Simulation summary

Within HLE17, monoclinic C14H8S2 in P21/c, no. 14 is found to have a computed smallest direct gap of 2.836 eV. Experimentally, it has an optical gap of 3.25 eV (powder, absorption edge in diffuse reflectance).
triclinic Zn3SnCd6S2Te8 in P1, no. 1 was studied in r²SCAN, where its computed smallest direct gap equals 1.242 eV.
Within DD-RSH-CAM, Cd2Hg2ZnS5 in R3m (-0.75% biaxial strain in the (0001) plane) is found to have a computed smallest direct gap of 1.449 eV.
LuCoH6 in R-3m (+2.25% biaxial strain in the (0001) plane) was studied in HSE06, where its computed smallest direct gap equals 3.432 eV.
Within HSE06, monoclinic K3Ag2AuAs2 in C2/m, no. 12 (+2.4% biaxial strain in the (001) plane, other dimensions held) is found to have a computed smallest direct gap of 1.700 eV.
Within HSE06, tetragonal Zn2HfSe4 in I-42m, no. 121 is found to have a computed smallest direct gap of 2.752 eV.
Within LDA, orthorhombic Ge2SeTe in Pmn21, no. 31 (+1.2% biaxial strain in the (010) plane) is found to have a computed smallest direct gap of 0.586 eV.
tetragonal K2TeBrCl5 in I4mm, no. 107 (+2.4% uniaxial strain along [100], other dimensions held) was studied in GW (G0W0@r2SCAN), where its computed smallest direct gap equals 4.354 eV.
CuBC4N4 in P-43m (-3% uniaxial strain along [001]) was studied in evGW0@PBEsol, where its computed smallest direct gap equals 5.859 eV.
monoclinic TiPt2Se6 in C2/m, no. 12 was studied in MGGAC, where its computed smallest direct gap equals 0.541 eV.
BaCa3Te4 in P4/mmm (at 2 GPa) was studied in DSH, where its computed smallest direct gap equals 2.529 eV.
Within HSE06, LaZrNbO6 in P312 is found to have a computed smallest direct gap of 5.396 eV.
MgTiN2 in R-3m (at 4.5 GPa) was studied in B3PW91, where its computed smallest direct gap equals 2.939 eV.
Within HSE06, rhombohedral Sr3LaY3O9 in R3, no. 146 (on the lattice of Ba3LaY3O9) is found to have a computed smallest direct gap of 4.746 eV.
LaOH in F-43m was studied in HSE06, where its computed smallest direct gap equals 4.969 eV.
Within GW (G0W0@r2SCAN), a two-dimensional structure of Hf3TiS8 (on the lattice of Hf3TiSe8) is found to have a computed smallest direct gap of 2.708 eV.